half-Heusler ZrNiSn: calculated and measured properties

Poisson's ratio: calculated: vdW-DF2 0.256; PBE+D3 0.25; PBE0 0.243; rVV10 0.253; HSE06+D3 0.243; HSE06 hybrid DFT 0.244; OFR2 0.242; revPBE 0.247; r2SCAN+D4 0.245; r2SCAN meta-GGA 0.246; GGA-PBEsol 0.253; GGA-PBE 0.25; rev-vdW-DF2 0.255; DFT-LDA 0.257 | lab: 0.262 (half-Heusler, polycrystal, PECS sintered)
Thermal expansion at 300 K: calculated: GGA-PBEsol 8.065 10⁻⁶/K; PET-OMAD-S (machine-learned potential) 9.203 10⁻⁶/K | lab: 11 10⁻⁶/K (323 to 673 K, high-temperature X-ray diffraction); 12.1 10⁻⁶/K (313 to 963 K, dilatometry)
Band gap: calculated: r2SCAN with spin-orbit coupling, on the r2SCAN structure 0.61 eV; r2SCAN meta-GGA 0.61 eV; r2SCAN0 1.28 eV; vdW-DF-cx 0.51 eV; PW91 0.50 eV; r2SCAN0, on the r2SCAN structure 1.26 eV; GGA-PBE 0.51 eV; DFT-LDA 0.53 eV; HSE06, corrected for spin-orbit coupling 0.59 eV; TPSS 0.45 eV; CAM-B3LYP, on the r2SCAN structure 2.60 eV; GGA-PBEsol 0.50 eV; HSE06 hybrid DFT 0.59 eV; PBE0 1.20 eV | lab: 0.46 eV (activation of high-temperature resistivity); 0.66 eV (half-Heusler, single crystal, ARPES); 0.45 eV (half-Heusler, single crystal, optical reflectivity with Kramers-Kronig analysis)
Lattice thermal conductivity at 300 K: calculated: GGA-PBEsol 16.91 W/(m K); r2SCAN meta-GGA 18 W/(m K); Boltzmann equation in PET-MAD, on a structure that the potential relaxed and DFT didn't, by the Boltzmann equation in a learned potential 14.3 W/(m K); Boltzmann equation in the hybrid HSE06, by the Boltzmann equation in HSE06 18.15 W/(m K); Boltzmann equation in r2SCAN+rVV10 18.44 W/(m K); PET-MAD-S 1.6 (machine-learned potential) 14.28 W/(m K); Boltzmann equation in r2SCAN 17.89 W/(m K) | lab: 11.4 W/(m K) (thermal conductivity, 295 K, quoted from Shen et al.)
Debye temperature: calculated: GGA-PBEsol 393.9 K; MACE-MPA-0+D3(BJ) (machine-learned potential) 374.5 K; SevenNet-0 (machine-learned potential) 247.9 K; PET-OMAD-S (machine-learned potential) 369 K; WC 393.6 K; GGA-PBE 381.7 K; r2SCAN meta-GGA 397.7 K; BLYP 359.3 K | lab: 398 K (from elastic constants, speeds of sound)
Young's modulus: calculated: revPBE+D3 204 GPa; HSE06+D3 228 GPa; DFT-LDA 211 GPa; PET-OMAD-S (machine-learned potential) 176.3 GPa; SevenNet-0 (machine-learned potential) 83.01 GPa; RPBE 174 GPa; PBE0 209 GPa; GGA-PBEsol 199.4 GPa; r2SCAN+D3 209 GPa; GGA-PBE 183 GPa; vdW-DF3-opt2 189 GPa; HSE06 hybrid DFT 206 GPa; r2SCAN meta-GGA 202 GPa; HSEsol 219 GPa | lab: 241.1 GPa (half-Heusler, polycrystal, hot-pressed, nanoindentation); 187.7 GPa (half-Heusler, polycrystal, RUS); 214 GPa (half-Heusler, polycrystal, RUS)